{"formula": "ScAlO3 perovskite", "sg": "Pnma", "xc": "r2SCAN meta-GGA", "volume [Å³ per atom]": 9, "measured": "volume 9.30 Å³/atom (diffraction)"}